Simulation summary

Within RPBE, Co9Ge (No. 11) (remark: on (001)) is found to have a zero-charge potential calculated with the RPBE functional of -0.45 V and an areal double-layer capacitance C_dl from DFT-RPBE of 16.8 μF/cm².
CoTeS (Pca21) was studied in r2SCAN meta-GGA, where its net spin moment equals 0.33 μB/atom.
In the lab, AlP (F-43m) shows a cohesive energy of 4.26 eV per atom. In the lab, AlP (cubic, F-43m) shows a density of 2.4 g/cm³ (300 K). AlP (No. 46) was studied in r2SCAN meta-GGA, where its mass density equals 2.08 g cm⁻³ and its cohesive energy of the solid equals 4.10 eV per atom.
Within r²SCAN+U, Sr3CoFe2O9 (C2/m) is found to have a second-order elastic constant C11 of 271 GPa, a second-order elastic constant C12 of 88.0 GPa, a second-order elastic constant C13 of 79.9 GPa, a second-order elastic constant C22 of 279 GPa, a second-order elastic constant C23 of 83.5 GPa and a second-order elastic constant C33 of 293 GPa.
Within r2SCAN meta-GGA, Sc6Ag5Sn (Immm) is found to have a Sc 3d electron count per atom (filled states) of 1.8, a Sc 3d-band center vs. E_F (occupied states) of -1.82 eV, an Ag 4d electron count per atom (filled states) of 9.7, an Ag 4d-band center vs. E_F (occupied states) of -5.34 eV, a Sn 5s electron count per atom (filled states) of 1.5 and a Sn 5s-band center vs. E_F (occupied states) of -7.98 eV.
Within r2SCAN meta-GGA, CrFeB (No. 46) is found to have a small-sphere absorption in water over the 400–700 nm range of 11 μm²/μm³ and a small-sphere absorption in water over the 700–1350 nm range of 3.6 μm²/μm³.
P4/mbm Ta3B2(100) on P-4m2 InGaAs2(100) [zincblende (110)] was studied in r²SCAN+rVV10 (remark: this method failed a lab check: work of separation), where its ideal work of separation (W_sep) equals 2.57 J/m2.
Within r²SCAN with HSE06 band edges, Li on Zn's site in Zn2Ti3O8 (P4332) is found to have a number of singly occupied orbitals in the +2 charge state of 1, a number of singly occupied orbitals in the +1 charge state of 0.00 and a number of singly occupied orbitals in the -1 charge state of 0.00.
Ce2USe3S3 (No. 189) was studied in r2SCAN meta-GGA, where its mean atomic volume equals 22.4 A^3/atom.
SrMg10Pd2 (No. 69) was studied in r2SCAN meta-GGA, where its Pd quadrupolar coupling magnitude equals 131 MHz and its frequency of the uppermost Pd NQR line equals 38.2 MHz.
Within r²SCAN+rVV10, NaCeSeS (No. 160) is found to have a local magnetic moment on Ce of 1.00 μB.
C2H4K2N8O2 (P21/c) was studied in HSE06 hybrid DFT, where its calculated smallest valence-to-conduction band separation at the same k-point equals 5.62 eV and its calculated energy gap including spin-orbit interaction equals 5.46 eV.
melt-quenched amorphous Hf0.51Nb0.31Y0.18O2.065 was studied in r²SCAN+rVV10 (remark: a learned potential made the glass), where its harmonic specific heat at 100 K equals 0.142 kJ/(kg K), its harmonic specific heat at 150 K equals 0.214 kJ/(kg K), its harmonic specific heat at 200 K equals 0.270 kJ/(kg K), its harmonic specific heat at 250 K equals 0.311 kJ/(kg K), its harmonic specific heat at 300 K equals 0.342 kJ/(kg K) and its harmonic specific heat at 400 K equals 0.381 kJ/(kg K).
Experimentally, OsSbS (P21/c) has a band gap of 1.2 eV (powder, 300 K, handbook value). Within HSE06 hybrid DFT, OsSbS (P21/c) is found to have a calculated energy gap of 1.91 eV.
In experiments on Ga0.5In0.5As (alloy, F-43m), the band gap is 0.81 eV. Within HSE06 hybrid DFT, CuPt-ordered InGaAs2 (R3m) is found to have a calculated energy gap of 0.47 eV.
Ba2ScRuO6 (No. 225) (at 600 kelvin) was studied in r2SCAN meta-GGA, where its frequency at 50% cumulative lattice thermal conductivity equals 59 cm^-1 and its frequency at 90% cumulative lattice thermal conductivity equals 240 cm^-1.
Within r2SCAN meta-GGA, MgPd14Bi (P4/mmm) is found to have an average interband contribution to Im(ε) in the 800–2500 nm range of 56.
WMoBe4 (No. 164) was studied in r2SCAN meta-GGA, where its imaginary part of the dielectric constant due to interband transitions at 0.5 eV equals 51, its imaginary part of the dielectric constant due to interband transitions at 0.75 eV equals 38, its imaginary part of the dielectric constant due to interband transitions at 1 eV equals 31, its imaginary part of the dielectric constant due to interband transitions at 1.25 eV equals 37, its imaginary part of the dielectric constant due to interband transitions at 1.5 eV equals 35 and its imaginary part of the dielectric constant due to interband transitions at 2 eV equals 29.
Within HSE06 hybrid DFT, the (211) face of YMoB4 (No. 55) (terminated by YMoB4 over YMoB4, from the bulk band edges) is found to have a surface electron affinity χ of 3.84 eV.
Within r²SCAN + SOC, Mn5Rh6Sb (No. 71) is found to have a hardness parameter κ of 0.30, an upper bound on (BH)_max of 266 kJ/m³ and a total spin magnetisation (μ₀M_spin) of 1.51 T.
Experiment gives Na2SnO3 (phase not stated) a formation enthalpy of -276 kcal/mol, or -1.99 eV/atom (298 K). Within r2SCAN meta-GGA, Na2SnO3 (No. 12) is found to have an energy above the convex hull of 0.0 meV per atom, a cohesive energy of the solid of 4.25 eV per atom, a mass density of 4.90 g cm⁻³ and a formation energy with SOC of -1.921 eV per atom.
A Hf atom occupying a Si lattice site in α-quartz SiO2 was studied in r2SCAN meta-GGA (remark: at or just beyond a band edge in HSE06), where its acceptor ionization energy (0/−) equals 6.81 eV.
GaTiSe3 (No. 11) was studied in r²SCAN+rVV10, where its largest local spin moment inside an integration sphere equals 0.76 μB.
Cd4SSe2Te (P-4m2) (at 2 GPa) was studied in B1WC, where its calculated E_g^dir equals 1.330 eV.